Calculations on the (110) surface of As2 Fe1 In1 O8 (space group I-4m2) (top layer 2 O, then FeAs, from the bulk band edges) with r²SCAN+U yield a surface ionization potential (IP) of 8.82 eV.

Calculations on the (001) surface of post-perovskite MgGeO3 (top layer O, then Ge, from the bulk band edges) with DFT-r2SCAN yield a surface ionization potential (IP) of 8.35 eV.

With DFT-HSE06, we obtain for the (110) surface of Ruddlesden-Popper Sr2MnO4 (top layer a half layer of O, then Sr2MnO2, from the bulk band edges) a surface ionization potential (IP) of 6.58 eV.

Calculations on the (100) surface of La9 Ni5 O19 (space group Fmm2) with DFT-r2SCAN yield a surface ionization potential (IP) of 4.57 eV.

With DFT-r2SCAN, we obtain for the (100) surface of Al1 As5 B1 Ga3 (space group Imm2) (7.7 Å film) a surface ionization potential (IP) of 5.01 eV.

With DFT-HSE06, we obtain for the (111) surface of Ge1 Ir1 Mn1 Ti1 (space group F-43m) (top layer Mn, then Ge, from the bulk band edges) a surface ionization potential (IP) of 3.43 eV.

With r²SCAN+U+rVV10, we obtain for the (110) surface of CrTiNbO6 (space group P42nm) a surface ionization potential (IP) of 6.44 eV.

With r²SCAN+rVV10, we obtain for the (010) surface of Sr2Sn(Se4)(OH)6·6H2O (space group P-1) (ending in H over half a plane of O and H, from the bulk band edges) a surface ionization potential (IP) of 4.90 eV.

Calculations on the (110) surface of Cl5 Pa1 (space group C2/c) (top layer Cl, then Cl and Cl, from the bulk band edges) with DFT-HSE06 yield a surface ionization potential (IP) of 8.86 eV.

Calculations on the (101) surface of Cs2 Ge1 Li2 O4 (space group P-1) (top layer Li, then 2 Cs, from the bulk band edges) with DFT-HSE06 yield a surface ionization potential (IP) of 4.48 eV.

With DFT-HSE06, we obtain for the (01-12) surface of Co2 Sn3 Te3 (space group R-3) (top layer 2 Sn, then 2 Te, from the bulk band edges) a surface ionization potential (IP) of 4.82 eV.

Calculations on the (110) surface of F8 Mg2 Ni1 Sr1 (space group Cmmm) (top layer a half layer of Mg, then F, from the bulk band edges) with DFT-HSE06 yield a surface ionization potential (IP) of 8.42 eV.

With r²SCAN+U, we obtain for the (010) surface of F2 Ge1 O4 V2 (space group Pnma) (top layer F, then VO, from the bulk band edges) a surface ionization potential (IP) of 7.02 eV.

With r²SCAN+rVV10, we obtain for the (001) surface of Cs2 Sn1 Te6 Zn3 (space group C2/c) a surface ionization potential (IP) of 4.21 eV.

Calculations on the (11-20) surface of As3 Ga4 In1 Sb2 (space group R3m) (6.3 Å film) with SG4 yield a surface ionization potential (IP) of 4.75 eV.

Calculations on the (100) surface of La1 O1 Sb1 Zn1 (space group P4/nmm) (top layer La1 O1 Sb1 Zn1, then La1 O1 Sb1 Zn1, from the bulk band edges) with DFT-r2SCAN yield a surface ionization potential (IP) of 3.35 eV.

With DFT-r2SCAN, we obtain for the (010) surface of La1 Mo1 O4 (space group C2/c) (11.4 Å film) a surface ionization potential (IP) of 3.57 eV.

With DFT-r2SCAN, we obtain for the (112) surface of Ba3 Hf2 O7 (space group I4/mmm) (top layer Ba (out of BaO), then O (out of BaO) and 2 O, from the bulk band edges) a surface ionization potential (IP) of 4.26 eV.

Calculations on the (010) surface of Na1 P1 Se3 (space group C2/m) (11.5 Å film) with GAM yield a surface ionization potential (IP) of 4.37 eV.

With r²SCAN+rVV10, we obtain for the (100) surface of RbIn3S5 (space group P2/m) (ending in half a plane of S over S and InS, from the bulk band edges) a surface ionization potential (IP) of 6.31 eV.

With DFT-HSE06, we obtain for the (11-3) surface of HgCdSe2 (space group Cm) (ending in HgCdSe2 over HgCdSe2, from the bulk band edges) a surface ionization potential (IP) of 5.98 eV.

Calculations on the (100) surface of Cd1 S1 Se4 Zn4 (space group I-4m2) (8.0 Å film) with DFT-PBEsol yield a surface ionization potential (IP) of 5.61 eV.

With DFT-HSE06, we obtain for the (110) surface of rock-salt SrS (space group Fm-3m) (ending in half a plane of SrS over SrS, from the bulk band edges) a surface ionization potential (IP) of 5.23 eV.

Calculations on the (0001) surface of Ba2 H3 I1 (space group P-3m1) (top layer a half layer of I, then Ba, from the bulk band edges) with DFT-HSE06 yield a surface ionization potential (IP) of 5.59 eV.

With r²SCAN+D4, we obtain for the (100) surface of Bi1 I1 O3 Te1 (space group P21/c) a surface ionization potential (IP) of 6.51 eV.

Calculations on the (011) surface of SrTiO3 (space group Imma) (ending in O over Ti, from the bulk band edges) with DFT-HSE06 yield a surface ionization potential (IP) of 8.15 eV. Measurements on SrTiO3 (cubic perovskite, Pm-3m) find a surface ionisation energy of 7.5 eV ((001) face, photoelectron spectroscopy).

With DFT-HSE06, we obtain for the (100) surface of Ca1 K2 S4 Sn2 (space group C2/m) (19.5 Å film) a surface ionization potential (IP) of 4.38 eV.

Calculations on the (001) surface of Fe2 S1 Se3 (space group Pm) (top layer Se, then Fe and Se, from the bulk band edges) with DFT-r2SCAN yield a surface ionization potential (IP) of 5.02 eV.

Calculations on the (01-15) surface of Mn2 O8 Sr3 (space group R-3m) (top layer O, then 2 O, from the bulk band edges) with r²SCAN+U yield a surface ionization potential (IP) of 5.94 eV.

With HISS, we obtain for the (101) surface of Cl4 K2 O2 Os1 (space group I4/mmm) (16.3 Å film) a surface ionization potential (IP) of 7.90 eV.

Calculations on a sheet of HgNO3I (space group Pnma) (2 layers) with DFT (LDA) yield a surface ionization potential (IP) of 6.54 eV.

Calculations on the (100) surface of clinocervantite (SbO2) (top layer a half layer of Sb, then O, from the bulk band edges) with DFT-HSE06 yield a surface ionization potential (IP) of 6.54 eV.